Simulation summary

BaTaNiSe3 (Cmcm)
functional: r2SCAN+rVV10
magnetic moment: 0.00 μB/atom

Hf(SO₄)₂·4H₂O (Fddd)
functional: r2SCAN+rVV10
mean on site force constant (Hf): 395 N/m
mean on site force constant (H): 249 N/m
mean on site force constant (S): 1250 N/m
mean on site force constant (O): 448 N/m

Ba3MnSb2O9 (P-3m1), at 300 K
functional: r2SCAN+U
cubic forces at classical thermal displacements percent of harmonic: 16
four phonon percent of heat carrying phonons scattering: 8
tunnelling percent of conductivity: 9

CuSbS₂ (C2/c)
functional: DFT-r2SCAN
electron mass (along b): 0.54 m_e
electron mass (at 2° from c): 0.65 m_e
electron mass (at 2° from the normal to the bc plane): 2.2 m_e

Pd₃Au₂Bi₂ (C2/m)
functional: DFT-r2SCAN
mean Bader charge (Pd): -0.24 e
mean Bader charge (Au): -0.28 e
mean Bader charge (Bi): 0.64 e

Ba₃GaGe₃ (Imm2)
functional: DFT-r2SCAN
field gradient Vzz (Ga): -1.78 ×10²¹ V/m²
field gradient's asymmetry (Ga): 0.82
quadrupole coupling size (Ga): 7.37 MHz
highest NQR line (Ga): 4.07 MHz

Hf₂RuAl₃ (P6₃/mmc)
functional: DFT-PBEsol
volume: 16.5 Å³/atom

SrMg₂Cu₄ (I4/mcm)
functional: DFT-r2SCAN
field gradient Vzz (Sr): 7.93 ×10²¹ V/m²
field gradient's asymmetry (Sr): 0.00
quadrupole coupling size (Sr): 58.5 MHz
highest NQR line (Sr): 9.75 MHz
field gradient Vzz (Mg): 1.41 ×10²¹ V/m²
field gradient's asymmetry (Mg): 0.59

Sc₅SbTe₅ (P1̄), neutral Te-site vacancy (V_Te) (site 1 of 3), 33-atom simulation cell
functional: DFT-r2SCAN
density of states within about 0.4 eV of the Fermi level: 0.581 states/eV per atom

Sr₂IrSi (R3m), Ir-193 Moessbauer spectrometry
functional: r2SCAN+rVV10
isomer shift against Ir metal (Ir): 1.31 mm/s

Ca4GaSn3 (Pmm2)
functional: DFT-r2SCAN
elastic constant (C44): 19.3 GPa
elastic constant (C55): 30.3 GPa
elastic constant (C66): 36.4 GPa

Rb₂PaWO₆ (Fm3̄m)
functional: DFT-r2SCAN
formation energy: -2.75 eV/atom

Mg₄AuCu (I422)
functional: DFT-PBEsol
lowest optical phonon at the zone centre (negative if imaginary): 107.9 cm⁻¹
resistivity from phonons at 300 K (in the basal plane): 5.212 μΩ cm
resistivity from phonons at 300 K (along c): 6.321 μΩ cm
electron-phonon coupling constant λ: 0.252
electrons' mean free path at 300 K: 20.34 nm

LiBiNpS₄ (Imma)
functional: r2SCAN+rVV10 shifted to the HSE06 gap
refractive index at 589 nm (along a): 2.71
refractive index at 589 nm (along b): 2.86
refractive index at 589 nm (along c): 2.75

TiRhPdIn (I4̄m2)
functional: DFT-r2SCAN
colour CIELAB (L*): 77
colour CIELAB (a*): 3
colour CIELAB (b*): -2
colour CIELAB (C*): 4

ZnAl₂GeN₄ (I4̄2m)
functional: r2SCAN+rVV10
lattice thermal conductivity in its best direction at 300 K by the Boltzmann equation in r2SCAN: 85.95 W/(m K)

Gd₅Au₂Sb(001) (I4/mcm), outermost layer half a layer of Sb, subsurface 2 Gd
functional: DFT-r2SCAN
work function: 3.64 eV

Cu₂GeS₃ (Cm), Cm-type ordering
functional: DFT-r2SCAN
formation energy: -0.33 eV/atom
observed: Cu2GeS3 (Cc): formation enthalpy = -214 kJ/mol (by electromotive force measurements)

Ba₃SrTaNbO₉ (P3m1)
functional: r2SCAN+D3(BJ)-ATM
highest zone-centre vibration of the computed cell: 840.7 cm⁻¹

BaCoIrO₆ (P312)
functional: r2SCAN+U
nearest neighbours (Co–O): 1.87 Å
nearest neighbours (Ir–O): 1.90 Å
nearest neighbours (Ba–O): 2.68 Å

Zn₂HfO₄ (Pbca)
functional: DFT-r2SCAN
formation energy: -2.48 eV/atom

La2Ni3AlSn4 (P-4m2)
functional: DFT-r2SCAN
states at Fermi level with spin-orbit coupling: 0.43 per eV per atom

Fe2PtAu (Pmmm)
functional: DFT-r2SCAN
elastic constant (C11): 327 GPa
elastic constant (C12): 144 GPa
elastic constant (C13): 77.0 GPa
elastic constant (C22): 272 GPa
elastic constant (C23): 112 GPa
elastic constant (C33): 349 GPa

Sr₂SnTe₃ (Immm)
functional: HSE06 + SOC
undoped Seebeck coefficient (a, 900 K): -336 μV/K
undoped Seebeck coefficient (b, 900 K): -403 μV/K
undoped Seebeck coefficient (c, 900 K): 616 μV/K

Sr₈N₄O (F4̄3m)
functional: DFT-PBEsol
elastic constant C44: 28.07 GPa
Poisson's ratio (Hill average): 0.324
longitudinal speed of sound in a polycrystal: 4.148 km/s
transverse speed of sound in a polycrystal: 2.118 km/s
elastic Debye temperature: 243.4 K

Ba₄Pd (I4/mmm)
functional: r2SCAN+rVV10
reflectance (450 nm): 43 %
reflectance (550 nm): 53 %
reflectance (633 nm): 57 %
reflectance (650 nm): 57 %

orthorhombic As₂O₅, interstitial Li (Liᵢ)
functional: r2SCAN with HSE06 band edges
remark: further charges may be stable
unpaired electrons (charge +1): 0.00
unpaired electrons (charge 0): 1

RaCaScPO6 (F-43m)
functional: MVS
theoretical smallest direct gap: 4.154 eV

C16 Zr2Ni (I4/mcm)
functional: DFT-PBE
formation energy: -0.34 eV/atom
observed: formation enthalpy = -93.5 kJ/mol (by direct synthesis calorimetry)

Mn₃Sn (P6₃/mmc)
functional: r2SCAN+D3
spin moment of Mn: 3.79 μB
observed: ordered moment = 3 μB (hexagonal, AB-stacked breathing kagome, for Mn, neutron diffraction)

MgHf₃N₄(311̄) (C2/m)
functional: DFT-r2SCAN
surface energy: 1.57 J/m2

La₅Pd₂Au₅ (C2/m)
functional: DFT-r2SCAN
interband ε2 (3 eV): 8.8
interband ε2 (5 eV): 7.2